Calculated properties

Interstitial H in Li3DySb2 (P-3m1) was studied in HSE06 hybrid DFT (remark: 4f levels left out), where its transition level above valence band (0/-1) equals 0.00 eV and its transition level below conduction band (0/-1) equals 0.12 eV. Within r²SCAN+U, La4Ni3O8 (I4/mmm) is found to have a volume of 14 Å³ per atom. When it is measured, the volume is 13.72 Å³/atom (diffraction). monoclinic GaRhSe3 (P21/m) was studied in r²SCAN+rVV10, where its mean Bader charge (Ga) equals 1.01 e, its mean Bader charge (Rh) equals 0.38 e and its mean Bader charge (Se) equals -0.46 e. Within r2SCAN meta-GGA, hexagonal Ta2Ni3Al (P63/mmc) is found to have a states at the Fermi level of 0.97 per eV per atom. Within HSE06 hybrid DFT, monoclinic ordered Sn0.5Ge0.5O2 (P2/c) is found to have a calculated least direct gap of 3.53 eV. Within PBEsol+DMFT at 600 K with a fixed double counting, rhombohedral Mn2Pd3CuIn2 (R3m) is found to have a magnetic ions' share of the states at the poorer edge of the gap by DMFT, taken as 0 if there is no gap or a wide band sets it of 0.00 % and a mean lasting moment of the Mn atoms by DMFT of 3.94 μB. monoclinic Sb2P5O16 (Pc) was studied in r2SCAN meta-GGA, where its calculated band gap equals 0.7 eV. Within r2SCAN meta-GGA, orthorhombic Sc2PtSi2 (Immm) is found to have an interband ε2 (0.5 eV) of 41, an interband ε2 (0.75 eV) of 26, an interband ε2 (1 eV) of 22, an interband ε2 (1.25 eV) of 22, an interband ε2 (1.5 eV) of 18 and an interband ε2 (2 eV) of 13. Within CHGNet 0.3.0 (machine-learned potential), trigonal Cd2ZnS3 (P3m1) is found to have a volume of 24 Å³ per atom. trigonal strontium zinc tantalate (Sr3ZnTa2O9) (P-3m1) was studied in r2SCAN meta-GGA, where its gap slope with pressure equals -20.7 meV/GPa, its calculated gap slope with log volume equals 3.35 eV and its hydrostatic bulk modulus equals 162 GPa. monoclinic CsThAgPo3 (P21/m) was studied in HSE06 hybrid DFT, where its calculated band gap equals 1.2 eV. Within r2SCAN meta-GGA, tetragonal MgFePd6 (P4/mmm) is found to have a log moment slope with log volume of 0.33 and a hydrostatic bulk modulus of 161 GPa. chalcopyrite cadmium tin diarsenide was studied in HSE06 hybrid DFT, where its lattice constant a equals 6.163 Å and its lattice constant c equals 11.995 Å. In experiments on CdSnAs2 (I-42d), a = 6.093 Å. Within r²SCAN + SOC, conduction electrons in tetragonal Ba4As2S (I-42d) is found to have a Seebeck coefficient at 900 K (doping 1e+18 per cm³) of -655 μV/K, a Seebeck coefficient at 900 K (doping 1e+19 per cm³) of -458 μV/K, a Seebeck coefficient at 900 K (doping 1e+20 per cm³) of -265 μV/K and a Seebeck coefficient at 900 K (doping 1e+21 per cm³) of -105 μV/K. hexagonal Sc3RhGa3Sn2 (P-62m) was studied in r2SCAN meta-GGA, where its electrons per atom (filled shells, Sc 3d) equals 1.9, its band centre from the Fermi level (filled shells, Sc 3d) equals -2.20 eV, its electrons per atom (filled shells, Rh 4d) equals 8.3, its band centre from the Fermi level (filled shells, Rh 4d) equals -3.19 eV, its electrons per atom (filled shells, Ga 4s) equals 1.1 and its band centre from the Fermi level (filled shells, Ga 4s) equals -7.24 eV. La2ZnIn3 (Pmm2) was studied in r2SCAN meta-GGA, where its states at the Fermi level equals 0.59 per eV per atom. Within rev-vdW-DF2, monoclinic InGa2Te2Se (Cm) is found to have a formation energy of -0.4 eV per atom. Within PET-OMAD-S (machine-learned potential), CaZrNb2O8 (I-4m2) (+4.5% shear strain between [110] and [001]) is found to have an energy relative to the unstrained cell of 1.677 meV/atom and a shear stress of 0.955 GPa. rhombohedral KNaAl2H8 (R-3m) was studied in r2SCAN meta-GGA, where its volume equals 14 Å³ per atom. Within r²SCAN+U, the (20-1) surface of PbFe2(AsO4)2(OH)2 (C2/m) (ending in O over O, As, H and O, from the bulk band edges) is found to have a surface ionization energy of 8.5 eV. Within HSE06 hybrid DFT, trigonal discandium carbide (Sc2C) (P-3m1) ((0001)-plane biaxial strain: +1%) is found to have a lowest optical phonon at the zone centre (negative if imaginary) of 201.1 cm⁻¹. Within the study of doping limits (r²SCAN+rVV10, against HSE06's band edges), monoclinic SbAsTeSeS (P21/c) is found to have a p-type doping limit above the valence-band top of -0.05 eV. Within r²SCAN+rVV10, a (0001)-oriented trigonal Cr2Se2IBr surface (P3m1) is found to have a surface energy of 0.1 J/m². Within r²SCAN+rVV10, Ag(111) on LiGaO2(010) (β-NaFeO2 structure) (remark: this method failed a lab check: a work of adhesion's change between two substrates) is found to have a work of separation of 0.92 J/m², a work of adhesion (at most twice the metal's surface energy) of 0.92 J/m² and a contact angle of 105 degrees.